crystal  space group  system  lab value  theory  remark  result
Fm-3m GeTe(111) on R-3m CsICl2(11-20)  -  -  -  r²SCAN+rVV10  -  work of separation 0.386 J/m²; shortest distance across 2.35 Å; interface dipole 0.230 eV
Pd7Au  Fm-3m  -  -  HISS+SOC  -  theoretical band gap 0.0 eV
NiIrGe2  Pmc21  -  -  r2SCAN  -  absorption of a small sphere in water (400 to 700 nm) 12 μm²/μm³; absorption of a small sphere in water (700 to 1350 nm) 3.9 μm²/μm³
SrLaCuSbO6  Pc  -  -  r²SCAN+U  -  electrons per atom (filled shells, Sb 5s) 0.7; band centre from the valence band top (filled shells, Sb 5s) -7.95 eV; electrons per atom (filled shells, Sb 5p) 1.0; band centre from the valence band top (filled shells, Sb 5p) -4.58 eV; electrons per atom (filled shells, O 2p) 5.1; band centre from the valence band top (filled shells, O 2p) -2.17 eV
YNiRh2B  P4/mmm  -  -  r2SCAN  -  mean interband ε2 from 800 to 2500 nm 23
NaBaB5O9  P21/c  -  density 3.232 g/cm³ (calculated from X-ray cell, X-ray diffraction)  r2SCAN  -  energy above hull 0.0 meV/atom; cohesive energy 6.45 eV/atom; density 3.18 g/cm³
cubic BAs  F-43m  (3 3 1) surface  -  r2SCAN  may be polar  surface energy 1.9 J/m²
C9H7CrNO3  P-1  -  -  HSE06  -  theoretical least direct gap 4.08 eV; theoretical band gap with spin-orbit coupling 4.05 eV
Ag2Mn3(P2O7)2  P-1  -  -  r²SCAN+U  -  Neel temperature 9.9 K; mean field temperature 15 K; Curie Weiss temperature -5.2 K; magnon bandwidth 2.2 meV; fastest magnon speed 0.61 km/s; slowest magnon speed 0.17 km/s
ZnMnCr2F8  C2/m  -  -  r²SCAN+U  -  shear modulus 27.5 GPa; Young's modulus 75.1 GPa; Poisson ratio 0.37; density 4.13 g/cm³; hydrostatic bulk modulus 91.3 GPa; universal anisotropy index 3.4
ZrTi2Ga4  I4/mmm  -  -  r2SCAN  -  unscreened plasma energy of free electrons 3.92 eV; least unscreened plasma energy over polarisations 3.25 eV; lowest plasmon 16.19 eV; sunlight absorbed by an opaque piece 48 %; daylight through a 10 nm film 25 %; width of hyperbolic range 0.00 eV
Ag4CdSi2S7  Cc  -  -  r2SCAN  -  bulk modulus 52 GPa
gillespite-type SrCrSi4O10  -  temperature: 300 K  -  r²SCAN+U  -  median speed (heat carriers along the best direction) 1.8 km/s
Na2Tl3Br5  C2/m  -  -  r2SCAN  -  lowest optical phonon at the zone centre (negative if imaginary) 29.14 cm⁻¹; mean electronic relative permittivity 3.899; long-wavelength refractive index (mean over directions) 1.975
Cs3Tl3CdCl8  R-3m  -  -  r2SCAN  -  r2SCAN gap without the coupling 4.07 eV
SrZnSi2  Cmcm  -  -  r2SCAN  -  quadrupole coupling size (Zn) 6.30 MHz; highest NQR line (Zn) 1.75 MHz
BaMgPt2In  I-4m2  -  -  PET-OMat-S (machine-learned potential)  -  shear modulus (Hill average) 22.45 GPa; Young's modulus (Hill average) 60.83 GPa; elastic constant C11 90.55 GPa; elastic constant C12 49.13 GPa; elastic constant C13 62.46 GPa; elastic constant C33 108.0 GPa
Co3Te8  R-3  -  -  r²SCAN+rVV10  -  shear modulus 49 GPa; Young's modulus 116 GPa
Y2Ru5Ga9  I4/mmm  -  -  r2SCAN  -  field gradient Vzz (Y) 11.3 ×10²¹ V/m²; field gradient's asymmetry (Y) 0.92
Ba3CaIr2O9  P-3m1  (0001) surface  -  r2SCAN  -  surface energy 1.2 J/m²
CaGa2Se2Te2  Cccm  -  -  PET-OMAD-S (machine-learned potential)  -  lowest optical phonon at the zone centre (negative if imaginary) 37.60 cm⁻¹; mean lattice thermal conductivity at 300 K 1.252 W/(m K); mean lattice thermal conductivity at 300 K with a single isotope of each element 1.266 W/(m K)
Zr4C3N  P4/mmm  -  -  MS0  -  density of states within about 0.2 eV of the Fermi level 0.190 states/eV per atom
Na6Ca3P4S16  R3m  -  -  r²SCAN shifted to the HSE06 gap  -  refractive index at long wavelengths 2.13; electronic permittivity 4.52; refractive index at 589 nm 2.20; birefringence at long wavelengths 0.009; birefringence at 589 nm 0.010; Abbe number 21
Sr2CaP2  Cmc21  -  -  r²SCAN+rVV10  -  electron mass (along a) 0.26 m_e; electron mass (along c) 0.75 m_e; electron mass (along b) 0.82 m_e
SrGe7N10  Pc  -  -  r2SCAN  -  energy above hull 35 meV/atom; cohesive energy 4.53 eV/atom; density 4.88 g/cm³
VPSe  Immm  biaxially strained by +0.75% in the (001) plane  -  r2SCAN  -  magnetic moment 0.3 μB per atom
BaYCuTe3  Cmcm  F-for-Te substitution, 8f site at (0, 0.36, 0.56), most favorable growth conditions for the defect  -  r²SCAN+rVV10 with HSE06 band edges  -  formation energy with Fermi level at valence band top (charge +1) 1.25 eV; formation energy with Fermi level at valence band top (charge 0) 2.38 eV; formation energy with Fermi level at valence band top (charge -1) 4.26 eV
Cu2Au4ZnIn  R-3m  -  -  r2SCAN  -  plasma frequency 7.88 eV; rms Fermi velocity 12.2 ×10⁵ m/s; resistivity times mean free path 9.96 ×10⁻¹⁶ Ω m²; lowest plasma frequency 7.18 eV; highest plasma frequency 8.21 eV; resistivity times mean free path along best axis 9.25 ×10⁻¹⁶ Ω m²
HfTa2Mo3C6  P4/mmm  -  -  PET-MAD-S 1.6 (machine-learned potential)  -  formation energy -0.4 eV per atom
rock-salt ScS  Fm-3m  +3.6% uniaxial strain along [110]  -  AM05  -  density of states within about 0.2 eV of the Fermi level 0.502 states/eV per atom; mean Fermi velocity 7.358 10⁵ m/s; energy relative to the unstrained cell 8.022 meV/atom; uniaxial stress, positive in tension 4.084 GPa
Ba2Bi3  Immm  -  -  PBEsol with spin–orbit coupling  -  resistivity rise at 300 K 0.34 % per K; resistivity at 77 K 19 μΩ cm; resistivity of 8nm wire along best of three axes at 300 K 42 μΩ cm; current weighted mean free path at 300 K 3.8 nm; Drude lifetime at 300 K 5.6 fs; electronic thermal conductivity by Wiedemann Franz at 300 K 8.9 W/(m K)
ScCo2Sn  Pm-3m  -  ScCo2Sn (Fm-3m): ordered moment 0.55 μB (for Co, magnetization at 5 K)  SOGGA  -  density of states within about 0.4 eV of the Fermi level 0.579 states/eV per atom; spin polarisation near the Fermi level 14.50 %; largest spin moment on one atom 0.707 μB; magnetocrystalline anisotropy (positive for an easy axis) 0.000 meV/atom; magnetocrystalline anisotropy per volume (positive for an easy axis) 0.000 MJ/m³; orbital moment of the most magnetic element 0.033 μB